We ran r²SCAN on Ni<sub>2</sub>Zr<sub>4</sub>N (Fd-3m, cubic) and found that its wavelength (dip in reflectance) is 550 nm and its reflectance (dip in reflectance) is 45 %. We ran r²SCAN on hafnium disilicide (Fddd, orthorhombic) and found that its volume is 16.0 Å³ per atom. In experiments on HfSi2 (Cmcm), the volume is 16.23 Å³/atom (diffraction).